- rock-salt EuTe (Fm-3m): r²SCAN+rVV10 shear modulus 26.6 GPa, Young's modulus 64.6 GPa, Poisson ratio 0.22, density 6.74 g/cm³, hydrostatic bulk modulus 37.8 GPa, universal anisotropy index 1.5 [observed: density = 6.48 g/cm³, bulk modulus = 35.7 GPa (77.6 K)]
- NiLiAsO4(100) surface (Imma): r²SCAN surface energy 1.26 J/m²
- InCu2O4 (I4_1/a): r²SCAN mean on site force constant (Cu) 329 N/m, mean on site force constant (In) 177 N/m, mean on site force constant (O) 209 N/m
- AsN2F5 (Immm): PET-MAD-S 1.6+D3(BJ) (machine-learned potential) (remark: without LO-TO splitting) top optical phonon 2419 cm⁻¹
- MoWPt4Si6 (Pm), -1% biaxial strain in the (001) plane: PBEsol volume 14.4 Å³ per atom
- Nb2Hf2Pb4O13 (P1): r²SCAN electrons per atom (filled shells, Pb 6s) 1.8, band centre from the valence band top (filled shells, Pb 6s) -5.31 eV, electrons per atom (filled shells, Pb 6p) 1.0, band centre from the valence band top (filled shells, Pb 6p) -2.61 eV, electrons per atom (filled shells, Hf 5d) 1.7, band centre from the valence band top (filled shells, Hf 5d) -2.94 eV
- CsClF6 (R-3): HSE06 lattice constant a 8.027 Å, lattice constant c 8.056 Å
- CaAgSi (Imm2): r²SCAN unscreened plasma energy of free electrons 3.28 eV, least unscreened plasma energy over polarisations 3.08 eV, lowest plasmon 12.26 eV, sunlight absorbed by an opaque piece 56 %, daylight through a 10 nm film 24 %, width of hyperbolic range 0.00 eV
- Pd7Hg3Ba2O14 (C2/m): r²SCAN permittivity at 633 nm (ε1) 11, permittivity at 633 nm (ε2) 7.8
- C21H17NO (P2_1): r²SCAN+rVV10 hole mass (along b) 3.1 m_e, hole mass (at 12° from a) 5.8 m_e, hole mass (at 12° from the normal to the ab plane) 13 m_e
- PdNiRb2Cl6 (Fm-3m): r²SCAN+U energy of formation -1.39 eV per atom
- Nb3Ag2TeS6 (Amm2): r²SCAN field gradient Vzz (Ag) -9.21 ×10²¹ V/m², field gradient's asymmetry (Ag) 0.74, field gradient Vzz (Te) 85.2 ×10²¹ V/m², field gradient's asymmetry (Te) 0.10
- Ga2Sc2Y2O (I4/mmm): r²SCAN absorption of a small sphere in water (400 to 700 nm) 22 μm²/μm³, absorption of a small sphere in water (700 to 1350 nm) 4.9 μm²/μm³
- ZnAu2(CN)8·8H2O (P-1): r²SCAN+rVV10 electron density of states mass 4.6 m_e, effective density of conduction states at 300 K 2.5e+20 per cm³, distance to the next conduction band 0.11 eV, hole mass 37 m_e, hole density of states mass 14 m_e, effective density of valence states at 300 K 1.4e+21 per cm³
- IrSb3 (Im-3): r²SCAN+rVV10 energy of formation -0.39 eV per atom [observed: formation enthalpy = -182 kJ/mol (powder, high-temperature direct synthesis calorimetry)]
- fcc Al(111) deposited on orthorhombic CaTiO3(001), lattice match 4: r²SCAN+rVV10 shortest distance across 1.80 Å, interface dipole 0.521 eV
- InYGe2O7 (C2): PBEsol bulk modulus 127 GPa
- Ga2Zn3Ca (Immm): r²SCAN mean Bader charge (Ca) 1.34 e, mean Bader charge (Zn) -0.12 e, mean Bader charge (Ga) -0.49 e
- Rh8InSb2 (Immm): r²SCAN interband ε2 (3 eV) 13, interband ε2 (5 eV) 5.9
- Cu3PdLa2Sb4 (P-4m2): r²SCAN electrons per atom (filled shells, La 5d) 2.1, band centre from the Fermi level (filled shells, La 5d) -2.85 eV, electrons per atom (filled shells, La 4f) 0.2, band centre from the Fermi level (filled shells, La 4f) -1.65 eV, electrons per atom (filled shells, Pd 4d) 9.4, band centre from the Fermi level (filled shells, Pd 4d) -3.29 eV
- CrZr3Se8 (R-3m): r²SCAN+rVV10 (remark: metallic, and in good metals electrons carry most of the heat) bulk over shear modulus 2.71, longitudinal sound speed 3.10 km/s, transverse sound speed 1.54 km/s, mean sound speed 1.73 km/s, Debye temperature 176 K, minimum lattice thermal conductivity 0.40 W/(m K)
- KCrS2 (R-3m), at 600 K: r²SCAN median free path (heat carriers) 11 nm, median speed (heat carriers) 3.0 km/s, median lifetime (heat carriers) 3.3 ps
- MgCaBaAsP (Cmc2_1), electrons as charge carriers: r²SCAN + SOC Seebeck coefficient at 300 K (doping 1e+18 per cm³) -401 μV/K, Seebeck coefficient at 300 K (doping 1e+19 per cm³) -211 μV/K, Seebeck coefficient at 300 K (doping 1e+20 per cm³) -69 μV/K, Seebeck coefficient at 300 K (doping 1e+21 per cm³) -34 μV/K
- ordered YTe0.5Se0.375S0.125 (R-3m): r²SCAN+rVV10 states at the Fermi level per eV per atom of its element (Y 4d) 0.55, states at the Fermi level per eV per atom of its element (Te 5s) 0.005, states at the Fermi level per eV per atom of its element (Te 5p) 0.055, states at the Fermi level per eV per atom of its element (Se 4p) 0.032, states at the Fermi level per eV per atom of its element (S 3p) 0.021